DFT results

* orthorhombic CsPrZnTe₃ (#63): r2SCAN+rVV10 square root of the per-axis mean-square displacement (MSD) of Cs at 298 K 0.168 Å, square root of the per-axis mean-square displacement (MSD) of Pr at 298 K 0.123 Å, square root of the per-axis mean-square displacement (MSD) of Zn at 298 K 0.140 Å, square root of the per-axis mean-square displacement (MSD) of Te at 298 K 0.123 Å
* monoclinic ordered ZrSe₀.₅S₁.₅ (#12), 300 K: r2SCAN+rVV10 median phonon group velocity (heat-carrying modes, minimum-κ direction) 1.7 km s⁻¹, median lifetime of phonons carrying heat along the worst-conducting direction 47 ps
* hexagonal AlCo₃Ge₂ (#191): MACE-MPA-0 (machine-learned potential) formation energy from the elements -0.28 eV per atom
* rhombohedral HfSe₂ (#166), electrons in the conduction band: r2SCAN + spin-orbit coupling (remark: The undoped crystal's own electrons and holes change the coefficient by 10 μV/K or more up to 10¹⁸ per cm³ at 600 K and up to 10¹⁹ at 900 K, and the second set's often at heavier doping and lower temperature too. Those values hang on the gap, and on giving electrons and holes the same relaxation time. r2SCAN usually makes a gap too narrow. HSE06 gives these bands a gap of 0.83 eV) maximum PF/τ at 300 K 16 ×10¹⁰ W/(m K² s), maximum PF/τ at 600 K 44 ×10¹⁰ W/(m K² s), maximum PF/τ at 900 K 81 ×10¹⁰ W/(m K² s)
* monoclinic C₂₆H₁₂Cl₄GaTe₁₄ (#11): HSE06+D3(BJ) calculated band-gap energy 0.00 eV
* hexagonal La₂Mn₃Cu₉As₇ (#174): r2SCAN meta-GGA volume per atom 16.3 A^3/atom; vs expt.: volume = 16.37 Å³/atom (173 K, diffraction)
* monoclinic Sr₈RhCu₂ (#12): r2SCAN+rVV10 spontaneous magnetization 0.017 T, spin polarization of the density of states at the Fermi level 2 %
* rhombohedral BaCaMg₁₇ (#160): r2SCAN meta-GGA ⟨V_Bader⟩(Ba) 31.6 Å^3, ⟨V_Bader⟩(Ca) 18.8 Å^3, ⟨V_Bader⟩(Mg) 23.9 Å^3